DFT results

- MgTe3Zn2 in No. 9: HSE06 calculated band gap 2.59 eV
- MnCo4Ni4 in I4/mmm: r2SCAN calculated band gap 0.00 eV
- ReO3-type O3W, at 20 GPa: MN12-SX calculated band gap 2.13 eV [lab value: O3W (monoclinic, P21/c) at ambient pressure: band gap 2.8 eV]
- C4TiW3 in No. 187: WC calculated band gap 0.00 eV
- Al3HfNiRh2Zr2 in No. 38, (010) surface plane, slab thickness = 18.2 Å: HSE06 calculated band gap 0.00 eV
- Cl6Fe2Ni in No. 164: r²SCAN+U+rVV10 calculated band gap 2.51 eV
- O6V2Zn in No. 38: HSE06 calculated band gap 3.40 eV [lab value: O6V2Zn (C2/m): band gap 2.09 eV (powder, diffuse reflectance)]
- Ba3O9Sc4 in No. 148: HSE06 calculated band gap 5.19 eV
- CrInO2 in No. 12, +1.5% biaxial (010) strain at constant perpendicular cell length: PBEsol+DMFT calculated band gap 0.00 eV
- AsLaSeZn in No. 166: HSE06 calculated band gap 0.89 eV
- As3Ba2O2Sr4 in No. 139: r²SCAN+rVV10 calculated band gap 0.00 eV
- AsCsK2O4 in No. 121, at 2.5 GPa: HSE06 calculated band gap 5.59 eV
- PdSiTi in No. 62: AM05 calculated band gap 0.00 eV
- C4H10Se in No. 1, (010) biaxial strain, ε = +0.5%: DD-r²SCANH calculated band gap 6.59 eV
- Br3O2Sr2 in No. 12: HSE06 calculated band gap 3.36 eV
- Al2BaMg2N4 in No. 8: r²SCANh calculated band gap 3.33 eV
- Cd2S3Zn in No. 156: HSE06 calculated band gap 2.33 eV
- GdFeO3-type BaS3Zr: HSE06 calculated band gap 1.80 eV [lab value: band gap 1.83 eV (distorted perovskite, powder, diffuse reflectance and transmittance)]
- Ce4LiS5 in No. 87: HSE06 calculated band gap 0.00 eV
- Be2CaSe3 in No. 9: HSE06 calculated band gap 3.20 eV
- CaO3Sr2 in No. 164, (0001) biaxial strain, ε = +0.5%: HSE06 calculated band gap 4.82 eV
- beta-Li3N in No. 194: r2SCAN calculated band gap 1.76 eV [lab value: Li3N (P6/mmm): band gap 2.2 eV (300 K)]
- Tl2PtBrCl3 in Amm2: r²SCAN+rVV10 calculated band gap 1.36 eV
- Co3(PO4)4 in P21/c: r²SCAN+U calculated band gap 0.27 eV